Ba₂Ag₃Zn₄Ga (P4̄m2)
functional: r2SCAN
per-atom electron population of the occupied Ba(5p) states: 6.0
DOS-weighted average of E − E_F over occupied Ba 5p states: -13.83 eV
per-atom electron population of the occupied Ag(4d) states: 9.9
DOS-weighted average of E − E_F over occupied Ag 4d states: -5.16 eV
per-atom electron population of the occupied Zn(3d) states: 10
DOS-weighted average of E − E_F over occupied Zn 3d states: -7.50 eV

Si₂CGe (P4̄m2)
functional: r2SCAN
remark: without LO-TO splitting
top zone-centre optical mode: 662 1/cm

C12H9BrO (Cc)
functional: r2SCAN+rVV10
average volume per atom: 10.6 Å³ per atom
observed: volume = 11.15 Å³/atom (150 K, diffraction)

BaZn₁₁ (I4₁/amd)
functional: r2SCAN
absorptive part of the interband relative permittivity at 0.5 eV: 57
absorptive part of the interband relative permittivity at 0.75 eV: 59
absorptive part of the interband relative permittivity at 1 eV: 60
absorptive part of the interband relative permittivity at 1.25 eV: 57
absorptive part of the interband relative permittivity at 1.5 eV: 59
absorptive part of the interband relative permittivity at 2 eV: 41